compound, space group, case, functional, volume [Å³/atom], expt.
AlZrTaO6, P42nm, -, MACE-MPA-0 (machine-learned potential), 11.5, -
Ga5BP6, Pmm2, -, DFT (PBEsol), 18.5, -
alpha-pentatantalum trisilicide, I4/mcm, -, DFT (r2SCAN), 15.8, volume = 15.44 Å³/atom (diffraction)
PtBaGe, P213, -, DFT (r2SCAN), 26.1, volume = 25.59 Å³/atom (diffraction)
Pb2MnI6, P-31m, -, DFT (LDA), 36.9, -
Al3Cu2Co2, I4mm, -, PET-OMat-S (machine-learned potential), 12.2, -
Na2SrV3O9, P21/c, -, r2SCAN+U, 13.4, volume = 13.54 Å³/atom (diffraction)
Sn2C7Si, Cm, -, DFT (PBEsol), 10.1, -
Tl4Pb4Sn, I4/mmm, -, r2SCAN+rVV10, 29.7, -
Mg7P2O16H8, P21/c, -, DFT (r2SCAN), 8.8, volume = 8.90 Å³/atom (diffraction)
AlCoFeV, F-43m, -, DFT (LDA), 11.0, -
Cu2TlRb2Cl6, P-1, -, r2SCAN+rVV10, 28.6, -
CeRbSe2, R-3m, -, r2SCAN+rVV10, 32.9, "volume = 32.86 Å³/atom (153 K, diffraction)"
GaIn3PdSr, Cm, -1.5% uniaxial strain along [010], DFT (PBEsol), 22.7, -
TiZrN2, P-6m2, -, DFT (PBEsol), 10.5, -
monoclinic BaBiO3, C2/m, -, DFT (r2SCAN), 16.6, volume = 16.35 Å³/atom (diffraction)
PuO(PO4), Pnma, -, r2SCAN+U, 14.5, -
BaLaPd2P2, P-3m1, -, r2SCAN+SOC, 22.8, -
Al3B4, Immm, -, DFT (r2SCAN), 9.3, -
CuFe8Zr3, R3m, -, DFT (r2SCAN), 14.2, -
ordered Al0.25Ga0.75SnSe, Pm, -, rVV10, 29.7, -
Th2TlK3Se6, C2/m, -, r2SCAN+rVV10, 31.9, -
WN, P63/mmc, -, DFT (r2SCAN), 10.0, WN (P-6m2): volume = 10.23 Å³/atom (diffraction)
Ca2MnO4, Pbam, -, r2SCAN+U, 11.8, -
AgScLa2, Imm2, -, DFT (r2SCAN), 29.1, -
Cr3Mn13O32, C2/m, -, r2SCAN+U, 11.0, -
ZrNbMoIr, F-43m, -, DFT (r2SCAN), 17.1, -
Al4Ba, I4/mmm, -1.5% biaxial strain in the (001) plane, PET-OMAD-S (machine-learned potential), 22.5, -
Ru3ZrB, Pm-3m, -, DFT (LDA), 13.3, -
ordered Al0.5Ga0.5VO4, P-1, -, PET-OMAD-S (machine-learned potential), 9.5, -
AlIn2N2P, P3m1, -, HISS, 16.4, -
ScSb3Te6, P21/m, -, r2SCAN+rVV10, 32.5, -